First-principles data

When InB3N3Sb (P3m1) is calculated with HSE (remark: doubtful: it includes the strain energy of another functional's geometry), the ΔH$_f$ is -0.37 eV per atom. We ran r²SCAN on Al$_3$Ru$_4$Sc$_2$ (P$\bar{3}$m1) and found that its ΔH$_f$ is -0.64 eV per atom. Experiment gives AlNb3 (Pm-3n) a formation enthalpy of -77 kJ/mol, or -0.2 eV/atom (powder, 298 K, Knudsen effusion vapour pressure). When Cr3Si-type AlNb$_3$ is calculated with GGA-PBEsol, the ΔH$_f$ is -0.18 eV per atom. When V4FeW3 (Im-3m) is calculated with HSE, the ΔH$_f$ is 0.05 eV per atom. When PtCo$_3$Mn$_4$ (P4/mmm) is calculated with r²SCAN, the ΔH$_f$ is -0.29 eV per atom. We ran r²SCAN on In$_3$AsS$_3$ (Cm) and found that its ΔH$_f$ is -0.61 eV per atom. We ran MACE-MPA-0 (machine-learned potential) on V6Mo3Al2Zn (Immm) and found that its ΔH$_f$ is -0.09 eV per atom. We ran r²SCAN on a statistically disordered mixed crystal of Sc$_x$V$_{1-x}$N (x = 0.75) (Fm$\bar{3}$m) and found that its ΔH$_f$ is -1.92 eV per atom. When TiNbAuAl (Pmmm) is calculated with r²SCAN, the ΔH$_f$ is -0.41 eV per atom. We ran r2SCAN+U+rVV10 on InNiKCl$_6$ (P312) and found that its ΔH$_f$ is -1.47 eV per atom. We ran r2SCANh on Zn$_2$Ge$_2$AsP$_3$ (C2) and found that its ΔH$_f$ is -0.28 eV per atom. We ran r²SCAN on Zn$_2$Au$_2$LuMg (P$\bar{3}$m1) and found that its ΔH$_f$ is -0.57 eV per atom.